At the r2SCAN+rVV10 level, NpSbSe4 [C2/m] shows a mean Bader charge (Np) of 1.87 e, a mean Bader charge (Sb) of 1.10 e and a mean Bader charge (Se) of -0.74 e.

At the r2SCAN+D4 level, NaSrAlH6 [F-43m] (+4.5% shear, axes [001] and [110]) shows a lowest optical phonon at the zone centre (negative if imaginary) of -113.6 cm⁻¹, a mean electronic relative permittivity of 3.592 and a long-wavelength refractive index (mean over directions) of 1.895.

According to PET-OMat-S (machine-learned potential), Cd4MgS5 [R3m] has a bulk modulus of 54 GPa.

At the HSE06 level, TiZr2Cu [P4mm] shows a density of states within about 0.2 eV of the Fermi level of 0.418 states/eV per atom and a mean Fermi velocity of 3.387 10⁵ m/s.

At the r2SCAN+rVV10 shifted to the HSE06 gap level, Ba4GeAs4 [P-43n] shows a direct absorption at 589 nm of 16 per μm and an efficiency of an ideal solar cell 0.5 μm thick by direct absorption of 30.4 %.

According to r2SCAN + SOC, CsAgSnBr6 [P312] has a valence spin splitting of 66 meV and a conduction spin splitting of 0.00 meV.

At the HSE06 level, AgTa2F12 (101) [P-1] (2 F termination above F, from the bulk band edges) shows a surface ionization energy of 10.72 eV.

At the r2SCAN+rVV10 level, Cd2SnSiAs4 [I-4] shows an energy of formation of -0.18 eV per atom.

At the r²SCAN level, BaSrNb2O6 [Fm-3m] (under 2.5 GPa) shows a lattice constant a of 8.104 Å, a density of 6.325 g/cm³, a mean distance to the nearest neighbour of 2.194 Å, a shortest distance from Ba to its first shell of neighbours of 2.865 Å, a longest distance from Ba to its first shell of neighbours of 2.865 Å and a change in volume of -1.284 %.

At the PBEsol level, Au2Cu [Cmmm] shows a volume of 15.2 Å³ per atom.

At the MACE-MPA-0 (machine-learned potential) level, TiAlO3 [R-3] shows a volume of 9.7 Å³ per atom.

At the r²SCAN level, LaMg2Ge [P4/mmm] shows a states at the Fermi level of 0.41 per eV per atom.

At the r2SCAN + SOC level, β-HfNBr [R-3m] shows a valence spin splitting of 0.00 meV, a valence spin splitting coefficient α of 0.00 eV Å, a conduction spin splitting of 0.00 meV and a conduction spin splitting coefficient α of 0.00 eV Å.

At the r2SCAN+rVV10 level, Tl4SeCl2 [I-42d] shows an energy of formation of -0.85 eV per atom.

At the r2SCAN+rVV10 level, amorphous 46.8HfO2–21.3La2O3–20.6Al2O3–11.3SiO2 (mol%) (remark: a learned potential made the glass) shows a mean Born charge (Al) of 2.81 e, a mean Born charge (Hf) of 4.70 e, a mean Born charge (La) of 4.10 e, a mean Born charge (O) of -2.27 e and a mean Born charge (Si) of 3.28 e.

According to a dielectric-dependent hybrid + SOC, the BiScO3/AgNbO3 heterojunction on AgNbO3(001) has a hole barrier from the first layer into the second of 0.0663 eV, a calculated first layer's gap of 3.61 eV and a calculated second layer's gap of 2.26 eV.

According to r2SCAN+rVV10, CsK2ScCl6 [R3] has a mean electron mass of 36.00 electron masses.

At the r2SCAN+rVV10 shifted to the HSE06 gap level, CsGdMnS3 [Cmcm] shows a refractive index at long wavelengths of 2.16, an electronic permittivity of 4.68, a refractive index at 589 nm of 2.27, a birefringence at long wavelengths of 0.167, a birefringence at 589 nm of 0.221 and a Abbe number of 14.

At the HSE03+SOC level, Ta9Sn2Pb [C2/m] (-2.4% equibiaxial strain in (100)) shows a density of states within about 0.4 eV of the Fermi level of 0.667 states/eV per atom, an energy relative to the unstrained cell of 14.10 meV/atom and a mean in-plane stress, positive in tension of -4.412 GPa.

At the r²SCAN level, Ti3Fe2Cu [P4/mmm] shows an electrons per atom (filled shells, Ti 3d) of 2.9, a band centre from the Fermi level (filled shells, Ti 3d) of -1.97 eV, an electrons per atom (filled shells, Fe 3d) of 6.9, a band centre from the Fermi level (filled shells, Fe 3d) of -1.96 eV, an electrons per atom (filled shells, Cu 3d) of 9.6 and a band centre from the Fermi level (filled shells, Cu 3d) of -3.50 eV.

According to HSE06, BaNb5O8 [P4/m] has a density of states within about 0.4 eV of the Fermi level of 0.124 states/eV per atom.

At the r²SCAN level, Bi6ZrO12 (21-31) [R-3] (remark: perhaps lowered by a distortion) shows a surface energy of 0.30 J/m².

At the r²SCAN level, Ba2CuO2Cl [R-3m] shows a mean phonon frequency (Ba) of 96 cm-1, a mean phonon frequency (Cu) of 170 cm-1, a mean phonon frequency (O) of 366 cm-1 and a mean phonon frequency (Cl) of 126 cm-1.

At the r2SCAN+U level, Mn3FeO8 [P63mc] shows a mean Bader basin volume (Mn) of 6.7 Å³, a mean Bader basin volume (Fe) of 7.1 Å³ and a mean Bader basin volume (O) of 12.0 Å³.

Measurements on unstrained RuGe (B20 cubic, P213) find a band gap of 0.15 eV (ceramic, electrical resistivity). According to HSE06, B20 RuGe [P213] (ε_[111] = -1%, uniaxial) (remark: doubtful) has a calculated smallest direct gap of 0.660 eV.

At the r²SCAN level, La10Ga3As3 [P-62m] shows a plasma frequency of 1.57 eV, a rms Fermi velocity of 1.92 ×10⁵ m/s, a resistivity times mean free path of 41.5 ×10⁻¹⁶ Ω m², a lowest plasma frequency of 1.52 eV, a highest plasma frequency of 1.60 eV and a resistivity times mean free path along best axis of 40.8 ×10⁻¹⁶ Ω m².

At the r²SCAN level, K2Cr2HAsO10 [P3221] shows an energy above hull of 13 meV/atom, a cohesive energy of 4.40 eV/atom and a density of 2.86 g/cm³.

At the r²SCAN level, BaAg2Zn3 [P6/mmm] shows a nearest neighbours (Ag–Zn) of 2.77 Å and a nearest neighbours (Ba–Ag) of 3.31 Å.

At the r²SCAN level, LaGa2 [P6/mmm] shows a mean Bader charge (La) of 1.47 e and a mean Bader charge (Ga) of -0.73 e.

At the HSE06 level, Cs2MgBr3Cl [Immm] shows a calculated band gap of 5.34 eV.

According to r2SCAN+U, Tl3Ni2PaO6 [C2/m] has an energy of formation of -1.70 eV per atom.

At the r2SCAN+rVV10 level, C6H12PN3S [R3m] shows a field gradient Vzz (P) of 1.10 ×10²¹ V/m², a field gradient's asymmetry (P) of 0.00, a field gradient Vzz (N) of -10.6 ×10²¹ V/m², a field gradient's asymmetry (N) of 0.16, a quadrupole coupling size (N) of 5.26 MHz and a highest NQR line (N) of 4.15 MHz.